DFT results

C4H10N2O4 (No. 19) (P = 2 GPa) was studied in rVV10, where its mean atomic volume equals 7.5 Å³ per atom. Experimentally, C4H10N2O4 (P212121) at ambient pressure has a volume of 8.11 Å³/atom (diffraction).
Within rVV10, C2HI5 (No. 62) (P = 1.5 GPa) is found to have a mean atomic volume of 28.5 Å³ per atom.
Co4AgAl5 (No. 123) was studied in r2SCAN meta-GGA, where its mean atomic volume equals 12.3 Å³ per atom.
Cu2MgIn2S5 (No. 20) was studied in r2SCAN+rVV10, where its mean atomic volume equals 21.2 Å³ per atom.
Within DFT (PBEsol), MgLa4Ag2Zn (No. 166) is found to have a mean atomic volume of 26.9 Å³ per atom.
YbMgTl2 (No. 225) was studied in r2SCAN meta-GGA, where its mean atomic volume equals 25.2 Å³ per atom.
Ag2ZnSiS2Se2 (No. 1) was studied in HSE06 hybrid DFT, where its mean atomic volume equals 22.6 Å³ per atom.
Within r2SCAN+rVV10, CsAgPb2Br6 (No. 146) is found to have a mean atomic volume of 35.8 Å³ per atom.
YAsO3 (No. 160) was studied in r2SCAN meta-GGA, where its mean atomic volume equals 17.4 Å³ per atom.
ZrNbPd2Ga2 (Pm) was studied in r2SCAN meta-GGA, where its mean atomic volume equals 16.2 Å³ per atom.
L12 Cu3Al was studied in LDA+SOC, where its mean atomic volume equals 11.6 Å³ per atom.
C6H10O3 (No. 145) (P = 6 GPa) was studied in rVV10, where its mean atomic volume equals 6.8 Å³ per atom. In the lab, C6H10O3 (P32) at ambient pressure shows a volume of 8.81 Å³/atom (180 K, diffraction).
Within r2SCAN meta-GGA, Sr2Ni5Cu5 (Pmmm) is found to have a mean atomic volume of 14.7 Å³ per atom.
Zr2In (Cmcm) was studied in DFT (PBEsol), where its mean atomic volume equals 21.6 Å³ per atom.
Fr3K(TeO3)2 (No. 164) was studied in r2SCAN+rVV10, where its mean atomic volume equals 25.1 Å³ per atom.
Within PET-OMat (a learned potential that was trained on PBE), at its own relaxed structure and not DFT's, Gd5Si3 (P63/mcm) is found to have a mean atomic volume of 25.2 Å³ per atom. Experiment gives it a volume of 25.19 Å³/atom (diffraction).
Within HSE06 hybrid DFT, La3Ga5O12 (No. 230) is found to have a mean atomic volume of 12.7 Å³ per atom.
Mo3WTe8 (Imm2) was studied in DFT-LDA, where its mean atomic volume equals 24.5 Å³ per atom.
Cd2STe (No. 31) was studied in Stillinger-Weber (force field), where its mean atomic volume equals 29.1 Å³ per atom.
Within OFR2, Ti4BN3 (No. 221) is found to have a mean atomic volume of 9.8 Å³ per atom.
EuCuW2O8 (P-1) was studied in r2SCAN+U, where its mean atomic volume equals 13.2 Å³ per atom.
Within r2SCAN+D3(BJ), AuAgBr5 (No. 12) ((100) plane strained biaxially by -0.8%) is found to have a mean atomic volume of 31.5 Å³ per atom.
Heusler YCu2In was studied in PET-OMAD-S (machine-learned potential), where its mean atomic volume equals 17.5 Å³ per atom. Measurements on it find a volume of 17.98 Å³/atom (diffraction).
Within r2SCAN meta-GGA, Cr2Ni (P42/mnm) is found to have a mean atomic volume of 12.3 Å³ per atom.